{"formula": "ScAgZrS4", "sg": "Imma", "xc": "r²SCAN", "a [Å]": 7.589, "b [Å]": 7.593, "c-axis lattice parameter [Å]": 10.74}
{"formula": "KEuSiS4", "sg": "P21", "xc": "HSE06+D3", "a [Å]": 6.387, "b [Å]": 6.512, "c-axis lattice parameter [Å]": 8.370, "∠(a, c) [degrees]": 108.11}
{"formula": "monticellite (CaMgSiO4)", "sg": "Pnma, #62", "xc": "PBE+D3", "a [Å]": 11.083, "b [Å]": 6.373, "c-axis lattice parameter [Å]": 4.831, "experimental value": "a = 11.105, b = 6.381, c = 4.821 Å (diffraction, on the paper's own axes)"}
{"formula": "Ni2MnGa", "sg": "Fm-3m", "xc": "r²SCAN+rVV10", "a [Å]": 5.747, "experimental value": "a = 5.86 Å (Cu2MnAl type)"}
{"formula": "VCrPd14", "sg": "P4/mmm, #123", "xc": "r²SCAN", "a [Å]": 5.498, "c-axis lattice parameter [Å]": 7.811}
{"formula": "SrMg3SnN4", "sg": "Cm, #8", "xc": "r²SCAN", "a [Å]": 12.07, "b [Å]": 3.453, "c-axis lattice parameter [Å]": 8.524}
{"formula": "InGa5PAs5", "sg": "P2, #3", "case": "Cd dopant on a Ga site (Cd(Ga)) (site 2 of 3), 1 in 10", "xc": "r²SCAN", "a [Å]": 5.684, "b [Å]": 5.685, "c-axis lattice parameter [Å]": 9.198, "mean dopant-site bond length (CN = 4) [Å]": 2.600, "relative change in volume per atom [%]": 1.622}
{"formula": "SrSnO3", "sg": "P21/m", "case": "P substituting for O (site 2 of 3), 1 in 18", "xc": "HSE", "a [Å]": 6.306, "b [Å]": 4.279, "c-axis lattice parameter [Å]": 6.763, "mean dopant-site bond length (CN = 3) [Å]": 2.537, "relative change in volume per atom [%]": 2.843}
{"formula": "MgPb2Se3", "sg": "P-3m1, #164", "case": "+1.2% biaxial strain in the (0001) plane", "xc": "GGA-PBEsol", "a [Å]": 4.207, "c-axis lattice parameter [Å]": 10.19, "ρ [g/cm³]": 7.184, "mean nearest-neighbour distance [Å]": 2.920, "shortest Mg–X distance (X in the first shell) [Å]": 2.813, "d_max from Mg to its first coordination shell [Å]": 2.813}
{"formula": "rhombohedral perovskite BiAlO3", "xc": "r²SCAN", "a [Å]": 5.373, "c-axis lattice parameter [Å]": 13.36, "ρ [g/cm³]": 8.473, "mean nearest-neighbour distance [Å]": 1.955, "experimental value": "a = 5.375, c = 13.393 Å (trigonal), density = 8.201 g/cm³ (perovskite, from unit-cell volume)"}
{"formula": "Cu3P2O8", "sg": "R3, #146", "case": "Sn dopant on a P site (Sn(P)) (site 1 of 2), 1 in 4", "xc": "r²SCAN", "remark": "not the ground state", "a [Å]": 7.638, "c-axis lattice parameter [Å]": 9.441, "mean dopant-site bond length (CN = 4) [Å]": 1.939, "relative change in volume per atom [%]": 3.328}
{"formula": "BaCoF4", "sg": "Cmc2_1, #36", "xc": "r²SCANh", "a [Å]": 4.189, "b [Å]": 14.507, "c-axis lattice parameter [Å]": 5.848, "experimental value": "a = 4.21, b = 14.628, c = 5.852 Å (diffraction, on the paper's own axes)"}
{"formula": "BaO", "sg": "P63/mmc", "xc": "r²SCAN", "a [Å]": 4.537, "c-axis lattice parameter [Å]": 5.574, "ρ [g/cm³]": 5.124, "mean nearest-neighbour distance [Å]": 2.620, "shortest O–X distance (X in the first shell) [Å]": 2.620, "d_max from O to its first coordination shell [Å]": 2.787, "experimental value": "BaO (cubic, Fm-3m): density = 5.992 g/cm³ (single crystal, 298 K)"}
{"formula": "B2PAs", "sg": "P-4m2", "case": "at 12 GPa", "xc": "r²SCAN", "a [Å]": 3.219, "c-axis lattice parameter [Å]": 4.558, "ρ [g/cm³]": 4.483, "mean nearest-neighbour distance [Å]": 1.955, "shortest As–X distance (X in the first shell) [Å]": 2.008, "d_max from As to its first coordination shell [Å]": 2.008}
{"formula": "Zr5Pt3", "sg": "P63/mcm", "case": "Hf substituting for Zr (8-fold site), 1 in 20", "xc": "r²SCAN", "a [Å]": 8.267, "c-axis lattice parameter [Å]": 5.373, "mean dopant-site bond length (CN = 8) [Å]": 2.812, "relative change in volume per atom [%]": -0.127}
{"formula": "ScAgTe2", "sg": "P-3m1, #164", "xc": "HSE", "a [Å]": 4.203, "c-axis lattice parameter [Å]": 6.934, "ρ [g/cm³]": 6.386, "mean nearest-neighbour distance [Å]": 2.962, "shortest interatomic distance [Å]": 2.942}